First-principles data

- Na$_3$ErV$_2$O$_8$ in P2$_1$/c, No. 14: DFT-r2SCAN pressure shift rate of the highest-frequency vibrational mode 5.0 cm-1/GPa, mode Grüneisen parameter γ of the highest optical phonon 0.32, lowest mode Grüneisen constant from 50 cm-1 upwards -1.0, volumetric elastic modulus 62 GPa
- BaNd$_2$PtO$_5$ in P4/mbm, No. 127: DFT-r2SCAN pressure shift rate of the highest-frequency vibrational mode 6.2 cm-1/GPa, mode Grüneisen parameter γ of the highest optical phonon 1.18, lowest mode Grüneisen constant from 50 cm-1 upwards 0.46, volumetric elastic modulus 136 GPa
- ZrNiAl-type LaPdSn: DFT-r2SCAN pressure shift rate of the highest-frequency vibrational mode 4.0 cm-1/GPa, mode Grüneisen parameter γ of the highest optical phonon 2.10, lowest mode Grüneisen constant from 50 cm-1 upwards 1.5, volumetric elastic modulus 87 GPa
- perovskite LaNiO$_3$ in R-3c, No. 167: r2SCAN+U (remark: In frozen waves, with the same functional and other k-points, the mode nearest to the one at 80 cm⁻¹ lies at 66, so that frequency is doubtful) pressure shift rate of the highest-frequency vibrational mode 7.3 cm-1/GPa, mode Grüneisen parameter γ of the highest optical phonon 2.21, volumetric elastic modulus 174 GPa [measured: bulk modulus = 188 GPa (powder, room-temperature measurement)]
- Ge$_3$Sb$_2$O$_9$ in P6$_3$/m, No. 176: r2SCAN+rVV10 pressure shift rate of the highest-frequency vibrational mode 5.1 cm-1/GPa, mode Grüneisen parameter γ of the highest optical phonon 0.24, lowest mode Grüneisen constant from 50 cm-1 upwards -1.7, volumetric elastic modulus 44 GPa
- LaScSi in I4/mmm, No. 139: DFT-r2SCAN pressure shift rate of the highest-frequency vibrational mode 6.3 cm-1/GPa, mode Grüneisen parameter γ of the highest optical phonon 1.60, lowest mode Grüneisen constant from 50 cm-1 upwards 0.6, volumetric elastic modulus 65 GPa
- GeTe (germanium telluride) in Pnma, No. 62: r2SCAN+rVV10 pressure shift rate of the highest-frequency vibrational mode -2.8 cm-1/GPa, mode Grüneisen parameter γ of the highest optical phonon -0.33, lowest mode Grüneisen constant from 50 cm-1 upwards -1.0, volumetric elastic modulus 22 GPa [measured: GeTe (R3m): bulk modulus = 49.9 GPa]